First-principles data

1. Au(111)/Ga2O3(01−12) (corundum type): r2SCAN+rVV10 spacing 2.22 Å
2. Zr2Ti2CrN5 [R3m], neutral Zr monovacancy (site 2 of 2), 40-site supercell: DFT-HSE06 (remark: doubtful) net spin moment of the cell 11.07 μB
3. Cu(100)/PtSe2 monolayer junction: r2SCAN+rVV10 with HSE06 band edges (remark: this method failed a lab check: a barrier's change between two contacts, against spectra) electron barrier 0.934 eV, hole barrier 0.807 eV
4. Rb2LiDyBr6 [Fm-3m]: r2SCAN+rVV10 volume 32 Å³/atom [measured: Rb2LiDyBr6 (I4/mmm): volume 32.70 Å³/atom (diffraction)]
5. SO2 [Aea2], at 2 GPa: r2SCAN+D3(BJ) lowest optical phonon at the zone centre (negative if imaginary) 83.74 cm⁻¹
6. Cd2I3Br [Pmm2]: DFT-HSE06 calculated least direct gap 3.01 eV, calculated band gap with spin-orbit coupling 2.73 eV, calculated least direct gap with spin-orbit coupling 2.73 eV
7. Ta2Ru [I4/mmm], wavelength: 633, thickness: 10: PBEsol, for the best-conducting or the mean polarisation (remark: above a zero of ε1 at 1.61 eV that is too damped to count) energy of the lowest plasmon for the best-conducting or the mean polarisation 15.32 eV
8. cubic BaZrO3(110)/tetragonal CuAlS2(110) interface: r2SCAN+rVV10 with HSE06 band edges valence offset (film less substrate) -2.27 eV, conduction offset (film less substrate) -0.723 eV
9. CaPd2Sn [Pmmn]: DFT-r2SCAN quadrupole coupling size (Pd) 134 MHz, highest NQR line (Pd) 40.0 MHz, field gradient Vzz (Sn) 11.8 ×10²¹ V/m², field gradient's asymmetry (Sn) 0.53
10. TlCu(SO4)(OH) [P21/m]: r2SCAN+U+rVV10 calculated least direct gap 2.41 eV, calculated band gap with spin-orbit coupling 2.33 eV
11. Th2In [I4/mcm]: DFT-r2SCAN field gradient Vzz (Th) -37.2 ×10²¹ V/m², field gradient's asymmetry (Th) 0.38, quadrupole coupling size (Th) 2794 MHz, highest NQR line (Th) 816 MHz, field gradient Vzz (In) 11.1 ×10²¹ V/m², field gradient's asymmetry (In) 0.00
12. ZnRuTeO6 [P42nm], temperature: 300 K: DFT-r2SCAN cubic forces at classical thermal displacements percent of harmonic 13, four phonon percent of heat carrying phonons scattering 4, tunnelling percent of conductivity 2
13. Zr6TaZn5 [Immm]: DFT-r2SCAN states at Fermi level with spin-orbit coupling 0.97 per eV per atom, cohesive energy with spin-orbit coupling 4.25 eV/atom
14. In3SbS4 [P-4m2]: r2SCAN+rVV10 magnetic moment 0.0 μB/atom
15. Sr3YbMn2O8 [Amm2]: r2SCAN+U formation energy -2.8 eV/atom
16. ZrTiSe2H2Br2 [R3m], biaxial ε∥ = -0.75%, (0001) plane: rev-vdW-DF2 volume 18 Å³/atom
17. trigonal BaZnO2(10-10) on top of rhombohedral CuInO2(01-12): r2SCAN+rVV10 work of separation 1.64 J/m², shortest distance across 2.06 Å, interface dipole -1.83 eV
18. BaAg2SiTe3Se [P1]: HSE06 with spin–orbit coupling undoped Seebeck coefficient (third, 300 K) -79 μV/K, undoped Seebeck coefficient (third, 600 K) -54 μV/K, undoped Seebeck coefficient (third, 900 K) -40 μV/K
19. Zr23S32 [P1], (100) face, top layer S (out of Zr4S8), then Zr4S6 (out of Zr5S8) and ZrS: DFT-r2SCAN work function 4.4 eV
20. parkerite-type Ni3Bi2S2: DFT-r2SCAN states at the Fermi level 0.29 per eV per atom
21. TbZnSn2 [P4/nmm]: DFT-r2SCAN unscreened plasma energy of free electrons 5.18 eV, least unscreened plasma energy over polarisations 3.86 eV, lowest plasmon 14.04 eV, sunlight absorbed by an opaque piece 39 %, daylight through a 10 nm film 17 %, width of hyperbolic range 0.00 eV
22. NiPd7Pt4 [P-3m1]: DFT-r2SCAN shear modulus 62.8 GPa, Young's modulus 171 GPa, Poisson ratio 0.36, density 14.8 g/cm³, hydrostatic bulk modulus 209 GPa, universal anisotropy index 1.0
23. LiSrP [P63/mmc]: DD-RSH-CAM with spin-orbit coupling calculated excess of the least direct gap over the band gap by DD-RSH-CAM 0.10 eV
24. CuZnCoF6 [C2/c]: r2SCAN+U energy above hull 49 meV/atom, density 4.89 g/cm³
25. BaLa3Au4 [Pm]: DFT-r2SCAN unscreened plasma energy of free electrons 2.72 eV, least unscreened plasma energy over polarisations 2.61 eV, lowest plasmon 10.81 eV, plasmonic quality −ε1/ε2 at 633 nm 0.58, sunlight absorbed by an opaque piece 41 %, daylight through a 10 nm film 42 %
26. Mg2Ag3Au3 [Immm]: DFT-r2SCAN permittivity at 633 nm (ε1) -20, permittivity at 633 nm (ε2) 7.2
27. La3RuPt2Sn3 [P-62m]: DFT-r2SCAN permittivity at 633 nm (ε1) 2.9, permittivity at 633 nm (ε2) 19
28. CeRhSi3 [I4mm]: DFT-r2SCAN plasma frequency 2.48 eV, rms Fermi velocity 3.24 ×10⁵ m/s, resistivity times mean free path 28.2 ×10⁻¹⁶ Ω m², lowest plasma frequency 2.42 eV, highest plasma frequency 2.59 eV, resistivity times mean free path along best axis 26.0 ×10⁻¹⁶ Ω m²
29. Sr2CuZn2P3 [P63/mmc]: HSE06 with spin–orbit coupling undoped Seebeck coefficient with scattering by density of states (600 K) 423 μV/K, undoped Seebeck coefficient with scattering by density of states (900 K) 350 μV/K
30. Ag2TeSe3 [Immm]: DFT-r2SCAN unscreened plasma energy of free electrons 3.21 eV, least unscreened plasma energy over polarisations 2.66 eV, lowest plasmon 16.25 eV, sunlight absorbed by an opaque piece 36 %, daylight through a 10 nm film 14 %, width of hyperbolic range 0.10 eV
31. CoPt [P-3m1], +1% biaxial strain in (0001), no Poisson relaxation: DFT-PBEsol mean distance to the nearest neighbour 2.512 Å, shortest distance from Co to its first shell of neighbours 2.406 Å, longest distance from Co to its first shell of neighbours 2.686 Å
32. kesterite Ag2ZnSnS4, holes: HSE06 with spin–orbit coupling Seebeck coefficient at 600 K (doping 1e+18 per cm³) 650 μV/K, Seebeck coefficient at 600 K (doping 1e+19 per cm³) 453 μV/K, Seebeck coefficient at 600 K (doping 1e+20 per cm³) 268 μV/K, Seebeck coefficient at 600 K (doping 1e+21 per cm³) 123 μV/K